First-principles data

r2SCAN, harmonic run on LiTaH4 in I41/amd, element: H finished: lowest zone-center optical phonon frequency from r2SCAN (imaginary modes shown as negative) = 128 1/cm, r2SCAN frequency of the highest-lying Γ phonon before the LO-TO correction = 1760 1/cm, lowest cell-doubling phonon frequency (r2SCAN, negative if imaginary) = 84 1/cm, r2SCAN most negative phonon frequency (0 if no imaginary modes) = 0 1/cm, phonon cutoff frequency from r2SCAN = 1760 1/cm, phonon DOS centroid (r2SCAN) = 868 1/cm
AM05 run on ordered Ta0.5Nb0.5Co2 in F-43m, No. 216, neutral Co_Nb defect, 24 atoms/cell finished: N(E) within ~0.4 eV of E_F = 1.459 states/eV per atom, DOS spin polarization near E_F = -15.03 %, net spin magnetic moment per cell = 7.584 μB, maximum local spin moment = 1.092 μB
DFT-r2SCAN run on Au1 Na2 Sb1 in Cmcm, No. 63 finished: mass per unit volume = 5.90 g/cm³, formation energy with respect to competing phases = -67 meV per atom, cohesive energy (E_coh) = 2.58 eV per atom
DFT-PBEsol run on NaLaS2 in R-3m finished: Voigt–Reuss–Hill shear modulus = 24.76 GPa, VRH Young's modulus = 62.00 GPa, elastic tensor component C11 = 94.83 GPa, elastic tensor component C12 = 29.95 GPa, elastic tensor component C13 = 23.91 GPa
DFT-r2SCAN run on Cu1 In1 Mn1 Te3 in Cc, No. 9 finished: E_form = -0.4 eV per atom
DFT-r2SCAN run on Co7 Ti1 in Fm-3m, No. 225 finished: total magnetic moment per atom = 1.3 μB/atom
an independent-particle absorption spectrum (r2SCAN, shifted to G0W0's gap) run on CrVO4-type InPO4 in Cmcm finished: calculated absorption onset offset E_onset − E_g = 1.62 eV
GFN1-xTB (tight binding) run on As1 Ga1, +1.5% (001) biaxial strain finished: V/N = 24 A^3/atom [observed: unstrained As1 Ga1 (F-43m): volume 22.59 Å³/atom (diffraction)]
DFT-r2SCAN run on MnCu2P2 in P-4m2 finished: rms electron velocity at the Fermi level = 5.37 10⁵ m/s, difference in squared plasma frequency (majority spin minus minority spin) = 0.0 eV²
GFN1-xTB (tight binding) run on C1 Ge1 Si2 in Cm, No. 8 finished: N(E) within ~0.4 eV of E_F = 0.136 states/eV per atom
r2SCAN+rVV10 run on As2OS2 in Cm finished: V/N = 25 A^3/atom
HSE06@PBE run on ordered GaSe0.5S0.5 in P3m1, No. 156, nanosheet, layer number N = 1 finished: calculated band gap = 3.1 eV
DFT-PBEsol run on Al1 As1 finished: calculated band gap = 1.3 eV [observed: band gap 2.16 eV (cubic, indirect)]
DFT-r2SCAN run on RbCa2Ta3O10 in P4/mmm finished: calculated band gap = 2.7 eV
DFT-r2SCAN run on Cl3 Th1 in P6_3/m, No. 176 finished: mass per unit volume = 5.21 g/cm³, cohesive energy (E_coh) = 4.76 eV per atom
DFT-r2SCAN run on Nb2 Os3 Ti1 in P4/mmm, No. 123 finished: V/N = 16 A^3/atom
a test of r2SCAN+U's magnetic order (no splitting calculated) run on Cs1 Cu1 F6 Fe1 in C2/c, No. 15 finished: HSE06 mean altermagnetic band splitting = 0.000 eV
r2SCAN+rVV10 run on Cl6 Hg1 Pb2 in P-1, No. 2 finished: total magnetic moment per atom = 0.0 μB/atom
DFT-r2SCAN run on Ca3 Ge1 Zn5 in Imm2, No. 44 finished: formation energy with respect to competing phases = 30 meV per atom, total density of states (TDOS) at E_F = 0.48 per eV per atom
MS2 run on Cu1 Ge1 Li2 in F-43m, No. 216 (remark: doubtful: it includes the strain energy of another functional's geometry) finished: E_form = -0.3 eV per atom
DFT-r2SCAN run on Au2 In1 Sb1 in P-6m2, No. 187 finished: E_form = -0.2 eV per atom
DFT-PBEsol run on AlB2-type YB2, under 12 GPa pressure finished: N(E) within ~0.2 eV of E_F = 0.350 states/eV per atom, average v_F = 5.716 10⁵ m/s, Voigt–Reuss–Hill shear modulus = 183.8 GPa, VRH Young's modulus = 429.0 GPa, elastic tensor component C11 = 445.6 GPa, elastic tensor component C12 = 65.09 GPa
DFT-PBE run on rhombohedral CsGeCl3 in R3m, No. 160 finished: calculated band gap = 2.1 eV
r2SCAN+U run on Mg1 Ni1 O6 Tc2 in R3, No. 146 finished: E_form = -1.9 eV per atom